Calculated properties

formula	space group	system	functional	remark	average volume per atom [Å³/atom]	experiment
Zr2Hf2CN3	P3m1, no. 156	-	PET-OMat-S (machine-learned potential)	-	12.2	-
Hg3Cd3Se5Te	P3m1, no. 156	-	SG4	-	29.6	-
Heusler InHfAu2	-	-	PBEsol	-	18.7	volume = 17.28 Å³/atom (diffraction)
Al2Ag4MgCa	R-3m, no. 166	-	r²SCAN	-	19.0	-
ordered AlAs0.2Sb0.8	R3m, no. 160	-	PET-MAD-S 1.6 (machine-learned potential)	-	28.2	-
PbCuY	P6_3/mmc, no. 194	-	SevenNet-0 (machine-learned potential)	-	22.8	-
WSSe	P3m1, no. 156	P3m1 order with 20% unlike pairs	PET-MAD-S 1.6+D3(BJ) (machine-learned potential)	-	19.1	-
HgAsP	P3m1, no. 156	-	r2SCAN+rVV10	-	24.9	-
ThTlLiSe3	Cmcm, no. 63	-	r2SCAN+rVV10	-	27.8	-
In2MgCu2S5	Cm, no. 8	-	r²SCAN	-	21.5	-
Pu2Rb2Br7	Cmmm, no. 65	-	r2SCAN+rVV10	-	36.1	-
scandium digermanide	Cmcm, no. 63	-2.4% biaxial strain in the (001) plane	HISS	-	17.5	-
delafossite CoPdO2	-	+1.5% uniaxial strain along [1-100]	HSE06	-	10.2	-
MgAg2SnSe4	P-42m	-1.5% uniaxial strain along [001]	HSE06	-	27.5	-
TaAlPb2O6	Fm-3m, no. 225	-3% biaxial strain in the (001) plane	PBEsol	-	11.6	-
GaB3As3Bi	P3m1, no. 156	-	LDA	-	16.9	-
beta-potassium silanide	-	-	r2SCAN+rVV10	-	15.4	volume = 16.26 Å³/atom (diffraction)
Fe3O4	Cmcm	at 5 GPa	PBEsol	not the ground state; doubtful	8.6	Fe3O4 (Fd-3m) at ambient pressure: volume = 10.57 Å³/atom (diffraction)
PdPbAg2Cl8	P2/m, no. 10	-	r2SCAN+rVV10	-	24.5	-
CdBeSe2	I-42d	-	r2SCAN+rVV10	-	21.9	-
SnGaMg4	P4/mmm, no. 123	-	vdW-DF2	-	26.1	-
magnesium silicon nitride	R-3m, no. 166	-	PET-MAD-S 1.6 (machine-learned potential)	-	12.9	-
C2Cl4	P2_1/c, no. 14	at 2 GPa	r2SCAN+D3(BJ)	-	19.2	-
Co3ZnO7	R-3, no. 148	-	r2SCAN+U	-	10.2	-
InSn3N	Pm-3m, no. 221	-	r²SCAN	-	22.3	-
Ge2WSe7	I4/mcm	-	r2SCAN+rVV10	-	28.1	-
Na3CrO4	Pmn21	-	r²SCAN	-	14.5	-
NiSe2O5	Pbcn	-	r2SCAN+U	-	13.2	-
Ag2CdSiSSe3	Cm	-1% biaxial strain in the (001) plane	r²SCAN	-	24.6	-
SnTi4C2Se	P-6m2, no. 187	-	r²SCAN	-	14.2	-
PuCa2O6	Pnnm, no. 58	-	r²SCAN	-	16.2	-
Be3Nb3B	Cmcm, no. 63	-	r²SCAN	-	11.9	-